Computed values

LDA run on CaMg2Sb2 [P-3m1], -0.5% biaxial strain in the (0001) plane finished: volume per atom = 27.0 Å^3/atom [experiment: unstrained CaMg2Sb2 (P-3m1): volume 28.51 Å³/atom (diffraction)]
PET-OMAD-S (machine-learned potential) run on sinoite (Si2N2O), 8 GPa finished: volume per atom = 11.1 Å^3/atom [experiment: Si2N2O (Cmc21) at ambient pressure: volume 11.70 Å³/atom (diffraction)]
revPBE run on zinc-blende ZnO, -4.5% uniaxial strain parallel to [111] finished: volume per atom = 12.5 Å^3/atom [experiment: unstrained ZnO (P63mc): volume 11.90 Å³/atom (293 K, diffraction)]
PBE run on PtNdGe [No. 109] finished: volume per atom = 22.5 Å^3/atom